Calculated properties

When NiHfF6 (R-3) is calculated with r2SCAN+U shifted to the HSE06 gap, the threshold energy for direct absorption of 1 per micrometer is 6.72 eV, the computed offset of the absorption onset above the band gap is 0.11 eV, the threshold energy for direct absorption of 10 per micrometer is 7.16 eV, the 589 nm absorption coefficient due to k-conserving transitions is 0.00 per μm and the maximum theoretical PV efficiency for a 0.5-micrometer-thick absorber (direct absorption only) is 0.0 %.

We ran r²SCAN on C$_{14}$H$_{9}$NOS (P2$_{1}$, no. 4) and found that its r2SCAN band gap before spin-orbit correction is 2.70 eV.

When Y$_{2}$Ni$_{4}$ZnGe$_{3}$ (P-4m2, no. 115) is calculated with r²SCAN, the shear elastic modulus is 49.7 GPa, the modulus of elasticity is 133 GPa, the Poisson coefficient is 0.33, the density ρ is 7.36 g/cm³, the bulk modulus (K) is 132 GPa and the universal anisotropy is 0.67.

When RbAlBr$_{6}$ (P1, no. 1) is calculated with r2SCAN+rVV10, the ΔE$_{f}$ is -1.16 eV per atom.

We ran vdW-DF2 on Pt2CoRu5Al8 (I4/mmm) and found that its near-Fermi-level density of states (DOS, window half-width ≈ 0.4 eV) is 0.478 states/eV per atom.

We ran GW (G₀W₀@PBE) on YPtSb (F-43m, no. 216) and found that its computed minimum direct band gap is 0.689 eV. As measured, it has a band gap of 0.16 eV (high-temperature resistivity).

We ran HSE06+SOC on MgIn$_{2}$Te$_{4}$ (I-4, no. 82) and found that its undoped electrical conductivity over relaxation time at 900 K is 8.7e-05 ×10¹⁸ per Ω m s.

We ran r2SCAN with HSE06 band edges on Mg-site Li in Mg$_{6}$SeS$_{5}$ (C2/m, no. 12) (Wyckoff 4i, at 0.26 0 0.75 in direct coordinates) (remark: further charges may be stable) and found that its unpaired electron number in the q = 0 state is 1 and its unpaired electron number in the q = -1 state is 0.00.

When Ni$_{3}$Zn (I4/mmm, no. 139) is calculated with r²SCAN, the plasma frequency is 5.57 eV, the rms Fermi velocity ⟨v_F²⟩^(1/2) is 4.19 ×10⁵ m/s, the bulk resistivity × electron mean free path is 9.64 ×10⁻¹⁶ Ω m², the smallest intraband plasma frequency is 5.27 eV, the ω$_{p}$,max is 6.11 eV and the resistivity × MFP along the best axis is 9.59 ×10⁻¹⁶ Ω m².

When MgCr$_{2}$Ir$_{3}$ (P4/mmm, no. 123) is calculated with r2SCAN+SOC, the local orbital moment on Cr for spin quantisation along the c axis is 0.036 μB and the orbital moment μ$_{L}$ of Cr with magnetisation parallel to [110] is 0.057 μB.

We ran r2SCAN+rVV10 with HSE06 band edges on the H interstitial in HfS$_{2}$ (R-3m, no. 166) (remark: further charges may be stable) and found that its transition level ε(1+/1−) measured from the VBM is 1.70 eV and its transition level ε(1+/1−) measured down from the CBM is 0.07 eV.

When Mo on Al's site in wurtzite AlN (P63mc) (in the growth that favours it most) is calculated with r2SCAN with HSE06 band edges, the formation energy (charge +3, Fermi level at VBM) is -3.37 eV, the formation energy (charge +2, Fermi level at VBM) is -2.12 eV, the formation energy (charge +1, Fermi level at VBM) is -0.30 eV, the formation energy (charge 0, Fermi level at VBM) is 3.68 eV, the formation energy (charge -1, Fermi level at VBM) is 8.12 eV and the formation energy (charge -2, Fermi level at VBM) is 13.95 eV.

We ran r²SCAN on a (102)-oriented surface of Ir$_{3}$Ga$_{4}$Al (P-4n2, no. 118) and found that its surface energy per unit area is 1.86 J/m².

When Cr2(NH3)6(NH2)3I3 (P63/mmc) is calculated with r2SCAN+rVV10, the energy separation to the next valence band of the same spin is 0.00 eV.

We ran HSE06 on zincblende BeSe ((111) in-plane biaxial strain of -3%) and found that its computed minimum direct band gap is 5.201 eV, its hole effective mass m$_{h}$* harmonically averaged over directions is 0.344 m_0, its E$_{strained}$ − E$_{unstrained}$ is 20.49 meV per atom and its average in-plane stress (tensile positive) is -6.666 GPa. In the lab, unstrained BeSe (zincblende, F-43m) shows a smallest direct gap of 5.5 eV (direct gap at zone centre).

We ran r2SCAN with HSE06 band edges on Hg-site Li in CuHg$_{2}$AlS$_{4}$ (I-4, no. 82) (2c position, (x, y, z) = (0, 0.5, 0.25)) and found that its transition level ε(0/1−) measured from the VBM is 0.05 eV and its transition level ε(0/1−) measured down from the CBM is 1.29 eV.